- half-Heusler BiMgNi: GGA-PBEsol mass density 8.219 g/cm³, avg. NN distance rNN 2.676 Å, lattice parameter a 6.179 Å, Bi-site bond length averaged over the 4 nearest neighbours 2.676 Å [experiment: a = 6.166 Å (cubic fluorite-like)]
- gallium arsenide, uniaxial [110] strain of -0.5%: Tersoff (force field) volume 22.5 Å3/atom [experiment: unstrained GaAs (F-43m): volume 22.59 Å³/atom (diffraction)]
- rhombohedral RbS₂Y (space group R-3m), +1.6% biaxial strain parallel to (0001): GGA-PBEsol stiffness matrix element C33 76.05 GPa, stiffness matrix element C44 27.13 GPa, strain energy Es 3.998 meV atom⁻¹, mean in-plane stress σ∥ (positive = tensile) 1.505 GPa, polycrystalline Poisson's ratio ν (Hill average) 0.234, aggregate compressional wave velocity VP 4.664 km/s
- trigonal Bi₂CaLi₂Yb (space group P-3m1): r2SCAN meta-GGA net magnetic moment μ 0.00 μB per atom
- Si2H2BrCl (space group Pm): optB86b-vdW mass density 2.19 g/cm³, decomposition energy (negative if stable) 51 meV atom⁻¹
- rhombohedral ordered Ga₀.₅Al₀.₅As (space group R-3m): r2SCAN meta-GGA near-Fermi-level density of states (DOS, window half-width ≈ 0.2 eV) 0.483 states/eV per atom, mean Fermi velocity ⟨vF⟩ 7.266 10⁵ m/s
- B2SeS (space group R3m): r²SCAN+rVV10, averaged at 300 K average hole effective mass 0.58 mₑ
- KSi2N3 (space group Cmc21): r2SCAN meta-GGA mass density 3.40 g/cm³, cohesive energy (E_coh) 5.21 eV atom⁻¹
- rhombohedral carbon (space group R-3m), two-dimensional crystal, 3-layer: rVV10 cleaving energy 0.45 J/m^2
- LaFe3O6 (space group C2/m): r²SCAN+U, averaged at 300 K average hole effective mass 3.62 mₑ
- rhombohedral platinum monoboride (space group R-3m): GGA-PBE mass density 14.49 g/cm³, cohesive energy (E_coh) 6.07 eV atom⁻¹, total DOS at the Fermi energy 0.20 per eV per atom [experiment: PtB (P63/mmc): density 17.253 g/cm³ (X-ray)]
- cubic AlCaH₆Na (space group F-43m): r2SCAN meta-GGA formation energy per atom -0.35 eV atom⁻¹
- zinc-blende GaP (space group F-43m), at 2 GPa: GGA-PBE (remark: doubtful) average electron effective mass 0.20 mₑ [experiment: GaP (F-43m): electron mass 0.25 m_e (n-type, cyclotron mass, B along [100], pulsed-field cyclotron resonance)]
- AlCrO4H2 (space group P-3m1): r2SCAN meta-GGA mass density 3.75 g/cm³, decomposition energy (negative if stable) 33 meV atom⁻¹, cohesive energy (E_coh) 5.07 eV atom⁻¹
- rhombohedral CoCuO₃ (space group R-3): r²SCAN+U formation energy per atom -0.92 eV atom⁻¹
- cubic MoSiV (space group F-43m): GGA-PBEsol formation energy per atom 0.40 eV atom⁻¹
- tetragonal lanthanum dicarbide (space group I4/mmm), +1.2% biaxial strain parallel to (001): r2SCAN meta-GGA near-Fermi-level density of states (DOS, window half-width ≈ 0.2 eV) 0.336 states/eV per atom, mean Fermi velocity ⟨vF⟩ 7.376 10⁵ m/s, free-carrier plasma energy averaged over all directions 5.661 eV, free-carrier plasma energy in the ab plane 5.107 eV, Drude plasma frequency for light polarized along c 6.633 eV, product of resistivity and electron mean free path, averaged over directions 12.87 10⁻¹⁶ Ω m²
- tetragonal rhenium(VII) oxide (space group I4/mmm): a learned potential, which relaxed it where DFT didn't volume of the structure optimised with an ML potential alone 12.43 Å3/atom, ΔEf (MLIP-only relaxation) -1.344 eV atom⁻¹, MLIP E_hull (MLIP-relaxed structure) 150 meV atom⁻¹
- rhombohedral thallium antimony telluride (space group R-3m): GGA-PBEsol bulk modulus K 37 GPa
- orthorhombic NTiZr (space group Pmn2₁): vdW-DF-cx volume 14.0 Å3/atom
- M'-type lutetium tantalate: GW (G0W0 from r²SCAN) calculated Eg 6.35 eV
- monoclinic CdCuH₄O₄ (space group Pm): r²SCAN+D4 mass density 4.41 g/cm³, decomposition energy (negative if stable) 77 meV atom⁻¹
- tetragonal Al₅MoTaTi (space group P4/mmm): GGA-PBEsol stiffness matrix element C33 201.7 GPa, stiffness matrix element C44 92.39 GPa, polycrystalline Poisson's ratio ν (Hill average) 0.303
- vacancy-ordered double perovskite cesium tellurium iodide, at 1.5 GPa: r2SCAN meta-GGA lattice parameter a 11.50 Å, mass density 5.038 g/cm³, avg. NN distance rNN 3.181 Å, smallest first-neighbour distance of tellurium 2.927 Å, maximum first-shell bond length around tellurium 2.927 Å, volume change -9.563 % [experiment: Cs2TeI6 (Fm-3m) at ambient pressure: a = 11.691 Å (single crystal, 293 K, single-crystal X-ray diffraction); Cs2TeI6 (cubic, Fm-3m) at ambient pressure: density 4.7 g/cm³]
- chalcopyrite copper iron sulfide: r²SCAN+rVV10 hole effective mass in the heaviest direction 2.43 mₑ, splitting between the top two valence bands at the VBM 0.07 eV, closest approach in energy of the next band to the lowest conduction band in the vicinity of the CBM 0.14 eV, closest approach in energy of the top valence band to the next lower band around the VBM 0.00 eV
- cubic potassium tantalate (space group Pm-3m), -3.6% biaxial (001) strain at constant perpendicular cell length: HSE06@PBE calculated Eg 4.02 eV [experiment: KTaO3 (Pm-3m): band gap 3.6 eV (n-type)]
- cubic PtSiTi (space group F-43m): GGA-PBEsol bulk modulus K 180 GPa
- tetragonal AgS₈Sm₅ (space group I-4), (100) surface: the study of adsorption in HSE06+D4 (starting from PBEsol's structures) adsorption energy E_ads of CO calculated using HSE06 with the D4 dispersion correction -0.53 eV
- cubic H₂MgRh₇ (space group Fm-3m), element: H: GGA-PBE average hydrogen binding energy Eb 0.09 eV atom⁻¹, ΔV/V0 on H insertion (V0 = volume of the H-free host) 4.7 %, decomposition energy after full hydrogen extraction (negative if stable) -13 meV atom⁻¹, magnitude of the volume expansion relative to the H-free host 4.7 %, binding energy averaged over the H atoms 0.09 eV
- monoclinic niobium pentoxide (space group C2): r2SCAN meta-GGA mass density 4.58 g/cm³, decomposition energy (negative if stable) 5 meV atom⁻¹, cohesive energy (E_coh) 6.75 eV atom⁻¹ [experiment: Nb2O5 (phase not stated): density 4.55 g/cm³, cohesive energy 6.79 eV per atom]
- tetragonal Al₂GaN₃ (space group I-4m2): HSE06@PBE calculated Eg 4.53 eV [experiment: Al2GaN3 (alloy, P63mc): band gap 4.87 eV (film, optical transmittance and reflectance)]
- orthorhombic scandium aluminate (space group Imma): DFT-LDA hole effective mass mh* harmonically averaged over directions 1.264 mₑ